Computed values

Compound & Space group & System & Theory & Remark & Result & lab value \\
\hline
trigonal W2Si & P-3m1, trigonal & - & r2SCAN+rVV10 & - & formation energy 0.21 eV per atom & - \\
NaTl3Te2 & C2/m & (10-1) surface & r2SCAN+rVV10 & - & surface ionisation energy 4.01 eV & - \\
rhombohedral strontium titanate & R-3c, rhombohedral & Li incorporated on the Sr sublattice & r2SCAN with HSE06 band edges & By its imaginary polar vibration the perfect crystal would distort at 0 K, and these numbers are for the undistorted form & (+/-) transition level above the valence band 0.53 eV; (+/-) transition level below the conduction band 2.87 eV & - \\
La5Ru19P12 & P-62m & (21-30) surface, ending in LaRu over LaP & r2SCAN & - & vacuum work function 3.16 eV & - \\
chalcopyrite silver aluminum sulfide & - & W incorporated on the Al sublattice, site fraction 1/10 & HSE06 & - & calculated largest Eg near the Fermi energy 1.468 eV; calculated highest occupied to lowest unoccupied eigenvalue gap 1.180 eV; total spin moment ms of the cell 1 Bohr magnetons; largest local spin magnetic moment μ_spin 0.584 Bohr magnetons & undoped AgAlS2 (I-42d): band gap 3.19 eV (single crystal, 300 K, thermoreflectance) \\
rhombohedral CdIn4As4Se & R3m, rhombohedral & Li incorporated on the Cd sublattice, growth conditions giving the lowest defect formation energy & r2SCAN+rVV10 with HSE06 band edges & - & formation energy in the 0 charge state with the Fermi level at the valence band maximum 0.81 eV; formation energy in the -1 charge state with the Fermi level at the valence band maximum 0.86 eV & - \\
hexagonal LaPt2Ga & P63/mmc, hexagonal & - & r2SCAN & - & DOS at the Fermi level (SOC included) 0.43 per eV per atom & - \\
Hf2InN & R-3m & +1% uniaxial strain along [11-20] & PBEsol & - & N(E) within ~0.2 eV of EF 0.384 states/eV per atom; E(ε) − E(0) 1.217 meV per atom; σ (uniaxial, tension positive) 2.202 GPa & - \\
Co4Pt5 & I4/mmm & dilute Ni solute & r2SCAN & it replaces Co & enthalpy of solution at saturation -0.10 eV; misfit volume ΔV 0.9 Å³ per solute atom; impurity magnetic moment 0.9 Bohr magnetons & - \\
tetragonal YTaGe & P4/nmm, tetragonal & - & HSE06 & - & lowest zone-center optical phonon frequency (negative if imaginary) 114.2 cm-1 & - \\
orthorhombic YGe3 & Cmcm, orthorhombic & uniaxially strained by +1% along [010] & r2SCAN+D3(BJ)-ATM & - & average volume per atom 20.5 Å3/atom & - \\
Hf3AlN & Cmcm & - & r2SCAN & - & reflectivity at 450 nm 45 %; reflectivity at 550 nm 48 %; reflectivity at 633 nm 49 %; reflectivity at 650 nm 49 % & - \\
RbTlCo2Br8 & P-1 & - & r2SCAN+U+rVV10 & - & me* at 15° from b 12 m0; me* (15° from [10−1]) 16 m0; me* (27° from [1−11]) 44 m0 & - \\
Cs3SnSb3 & Cm & - & r2SCAN+rVV10 & - & mean Bader charge on cesium atoms 0.69 e; mean Bader charge on tin atoms -0.04 e; mean Bader charge on antimony atoms -0.68 e & - \\
tetragonal Pb2Cd3SeTe4 & I4mm, tetragonal & at 6 gigapascals & PBEsol & - & N(E) within ~0.2 eV of EF 0.196 states/eV per atom & - \\
tetragonal PbSnGeCl6 & P42nm, tetragonal & - & r2SCAN+rVV10 & - & abs(CQ) for Ge 5.81 MHz; highest-frequency Ge NQR line 0.953 MHz & - \\
Ti3Pb on amorphous SiO2 & - & - & r2SCAN with HSE06 band edges & a learned potential made the glass; doubtful & Schottky barrier Φp 5.175 eV & - \\
rhombohedral MgZnSSe & R3m, rhombohedral & (10-10) biaxial strain, ε = -1% & HSE06@PBE & - & calculated bandgap 2.99 eV & - \\
Sr3Y2Fe2Nb2As2N6S & I4/mmm & - & r2SCAN & - & formation energy -1.39 eV per atom & - \\
rhombohedral SrCd2Au2Al2 & R-3m, rhombohedral & - & HISS & - & average volume per atom 22.6 Å3/atom & - \\
tetragonal Ag3CuCl4 & I-42m, tetragonal & - & PBEsol+U & - & electron effective mass m* 0.28 m0 & - \\
rhombohedral Sr2Hf7O16 & R-3, rhombohedral & - & r2SCAN & - & E_above_hull 4 meV per atom; cohesive energy per atom 7.48 eV per atom; density 8.92 g/cm^3; formation energy per atom including spin-orbit coupling -3.734 eV per atom & - \\
CuBTe2 & I-42d & (102) surface & r2SCAN+rVV10 & - & surface energy σ 0.57 J/m^2 & - \\
orthorhombic Cd2ZnSe2S & Cmc21, orthorhombic & - & r2SCAN+rVV10 and r2SCAN & - & Frohlich constant for electrons 0.450; polaron binding energy E_pol (electron) 13 meV; m*_pol (electron) 0.14 m0; hole Fröhlich coupling constant 1.03; polaronic binding energy of a hole 31 meV; average LO phonon energy 30 meV & - \\
Ni4RuAl5 & P4/mmm & - & r2SCAN & - & compression modulus 183 GPa & - \\
body-centered tetragonal In(110) grown on cubic GaP(100) & - & - & r2SCAN+rVV10 & this method failed a lab check: work of separation & work of separation (WoS) 1.42 J/m^2 & - \\
tetragonal Sc2RhPt9 & P4/mmm, tetragonal & - & r2SCAN & - & magnetic moment per atom 0.21 μ_B/atom & - \\
trigonal W3VS5Se3 & P3m1, trigonal & neutral S-site vacancy (site 5 of 5), 36-atom supercell & r2SCAN+D3(BJ) & - & average outward movement of the atoms coordinating the defect site -0.024 Å; max. displacement of host atoms 0.038 Å & - \\
cubic NaCrF6 & Fm-3m, cubic & Ca incorporated on the Na sublattice, site fraction 1/4 & v2-sregTM & doubtful: the run may have ended in a false, metastable or unconverged electronic or spin state & N(E) within ~0.4 eV of EF 0.409 states/eV per atom & - \\
PtGaCrO6 & P42nm & at 600 K & r2SCAN & - & frequency at which the normalised accumulated lattice thermal conductivity for 100 nm crystallites reaches 50% 101 cm-1; frequency at which the normalised accumulated lattice thermal conductivity for 100 nm crystallites reaches 90% 212 cm-1 & - \\
CsCl-type InPd & - & - & mBEEF & doubtful & N(E) within ~0.4 eV of EF 0.341 states/eV per atom & - \\
α-tetrathiafulvalene (C6H4S4) & P21/c & - & r2SCAN+rVV10 & - & harmonic average of the effective mass of holes over crystal directions 2.043 m0 & - \\